{"formula": "Hg3AsS4Cl (P63mc, 18 atoms per cell, single crystal, 293 K, single-crystal X-ray diffraction)", "source": "lab-measured", "volume of the conventional unit cell [Å³]": 433.7}
{"formula": "MnFe2O4 (alloy, Fd-3m, Z = 8, diffraction)", "source": "lab-measured", "volume of the conventional unit cell [Å³]": 616.5}